* Y6Sn2SbSe3 in C2/m: r2SCAN+rVV10 states at Fermi level with spin-orbit coupling 0.22 per eV per atom
* Rb3PaV2Te6 in C2/m: r2SCAN+rVV10 net magnetic moment 0.50 μB/atom
* SrNi2F8 in C2: r2SCAN+U bulk over shear modulus 1.70, longitudinal sound speed 4.52 km/s, transverse sound speed 2.60 km/s, mean sound speed 2.88 km/s, Debye temperature 367 K, minimum lattice thermal conductivity 0.99 W/(m K)
* Ca2Pd4GaAs3 in P-4m2: DFT (r2SCAN) states at the Fermi level 0.51 per eV per atom
* SrLa3V4O16 in P-4m2: DFT (r2SCAN) vibrational free energy (50 K) 64 meV/atom, vibrational free energy (100 K) 62 meV/atom, vibrational free energy (200 K) 51 meV/atom, vibrational free energy (298 K) 31 meV/atom, vibrational free energy (600 K) -64 meV/atom, vibrational free energy (1000 K) -246 meV/atom
* alpha-ZnP2O6, C_{O}, 8f (0.15, 0.26, 0.19): r2SCAN with HSE06 band edges transition level below conduction band (+2/+1) 5.11 eV, transition level above valence band (-1/-2) 3.97 eV
* Sr3V2O8 in R-3m, Ni_{V}, 1 in every 4 substituted: DFT-PBEsol (remark: doubtful: the cell's symmetry or starting geometry may have kept it from a lower structure) calculated gap between filled and empty levels 0.078 eV
* apatite-type Ba5(PO4)3Cl, (10-12) face: DFT (r2SCAN) surface energy 0.61 J/m2
* Zr3TiS8 in R-3m, two-dimensional (2D) nanosheet, 2 layers thick: rVV10 cleavage energy 0.36 J/m2
* Mg2Ti3AlB12 in P6/mmm: DFT (r2SCAN) net magnetic moment 0.00 μB/atom
* InSbS4 in P2/m: r2SCAN+SOC (remark: The undoped crystal's own electrons and holes change the coefficient by 10 μV/K or more up to 10¹⁸ per cm³ at 600 K and up to 10¹⁹ at 900 K, and the second set's often at heavier doping and lower temperature too. Those values, of which some even have their sign reversed, hang on the gap, and on giving electrons and holes the same relaxation time. r2SCAN usually makes a gap too narrow. HSE06 gives these bands a gap of 1.13 eV) undoped Seebeck coefficient (third, 300 K) -355 μV/K, undoped Seebeck coefficient (third, 600 K) -232 μV/K, undoped Seebeck coefficient (third, 900 K) -151 μV/K
* Sr2B2O5 in P21/c: DFT (r2SCAN) r2SCAN gap without the coupling 4.96 eV
* Sm2NBr2Cl in C2/m: r2SCAN+rVV10 electrons per atom (filled shells, Sm 5d) 1.6, band centre from the valence band top (filled shells, Sm 5d) -2.50 eV, electrons per atom (filled shells, N 2p) 4.1, band centre from the valence band top (filled shells, N 2p) -1.02 eV, electrons per atom (filled shells, Br 4p) 5.3, band centre from the valence band top (filled shells, Br 4p) -2.54 eV
* NdB2C2 in P4/mbm: DFT (r2SCAN) unscreened plasma energy of free electrons 5.13 eV, least unscreened plasma energy over polarisations 4.91 eV, lowest plasmon 1.61 eV, width of clear window above plasmon 0.00 eV, sunlight absorbed by an opaque piece 51 %, daylight through a 10 nm film 63 %
* CsVO2(SeO3) in P21: DFT (r2SCAN) (remark: signs depend on the cell's orientation) Pockels coefficient (r63) -1.94 pm/V, Pockels coefficient (r52) -1.37 pm/V
* CsAgMoS4 in P4/n: r2SCAN+rVV10 net magnetic moment 0.00 μB/atom
* C4H14N2O6P2Zn2 in P21/c: r2SCAN+rVV10 gap slope with pressure 55.4 meV/GPa, calculated gap slope with log volume -1.26 eV, calculated least direct gap slope with log volume -1.39 eV, hydrostatic bulk modulus 22.7 GPa
* Mn2Ti3O8 in C2/m: r2SCAN+U energy above hull 35 meV/atom, density 4.29 g/cm³
* K2SnBr6 in P21/c: r2SCAN+rVV10 bulk over shear modulus 2.63, longitudinal sound speed 2.45 km/s, transverse sound speed 1.23 km/s, mean sound speed 1.38 km/s, Debye temperature 129 K, minimum lattice thermal conductivity 0.27 W/(m K)
* W4Se5Te3 in P3m1, ε_[1-100] = +2%, uniaxial: r2SCAN+rVV10 lowest optical phonon at the zone centre (negative if imaginary) 14.06 cm⁻¹
* chalcopyrite AgGaSe2 in I-42d: rev-vdW-DF2 elastic constant C33 62.9 GPa, elastic constant C44 16.6 GPa, elastic constant C66 24.9 GPa; vs observed: C33 = 70.7 GPa (inelastic neutron scattering), C44 = 21.2 GPa (inelastic neutron scattering), C66 = 24.7 GPa (inelastic neutron scattering)
* Ti3VN4 in Pm-3m: r2SCAN-L largest atomic moment 1.43 μB, magnetisation 0.00 T, size of the spin polarisation at Fermi level 0.00 %
* EuBi2S4 in Pnma, (001) face, outermost layer S, subsurface BiS: DFT (r2SCAN) tensile surface stress averaged over directions -0.5 N/m
* Ni3Zn2Al8 in Cmmm: DFT (r2SCAN) nearest neighbours (Ni–Al) 2.46 Å, nearest neighbours (Zn–Al) 2.50 Å
* CaCuSn2 in Cmcm: DFT (r2SCAN) volume 24.0 Å³/atom
* Pd4SnSb in Pnma, 119Sn Mössbauer spectroscopy: DFT (r2SCAN) isomer shift against CaSnO3 or SnO2 (Sn) 1.69 mm/s, quadrupole splitting (Sn) -1.43 mm/s, field gradient Vzz (Sn) 17.0 ×10²¹ V/m², field gradient's asymmetry (Sn) 0.33
* SrZn2Sb2 in P-3m1: HSE06+SOC undoped Seebeck coefficient (a, 300 K) -170 μV/K, undoped Seebeck coefficient (a, 600 K) -143 μV/K, undoped Seebeck coefficient (a, 900 K) -132 μV/K, undoped Seebeck coefficient (c, 300 K) 351 μV/K, undoped Seebeck coefficient (c, 600 K) 313 μV/K, undoped Seebeck coefficient (c, 900 K) 274 μV/K
* K3Mn2F7 in I4/mmm: r2SCAN+U bulk modulus 55 GPa
* La5Ir2Zn5, (100) film, about 12 Å thick (on the ordered crystal's own axes), with Sm for the outermost La: DFT-PBEsol (remark: doubtful: the cells may differ in a second way, such as a distortion that only some of them made, so their differences needn't come from the stated change) work function 2.77 eV
* ScMo3O6 in Ia-3: r2SCAN+U magnetisation with spins free to turn 0.00 T, lead of the lowest order, collinear or not, over parallel spins 48 meV per magnetic atom
* Y5AgAu4 in P4/mmm: DFT (r2SCAN) mean Bader charge (Y) 1.71 e, mean Bader charge (Ag) -1.47 e, mean Bader charge (Au) -1.77 e
* BeBiP in Pbcm: r2SCAN+rVV10 density 5.98 g/cm³, cohesive energy 3.45 eV/atom, states at Fermi level 0.107 per eV per atom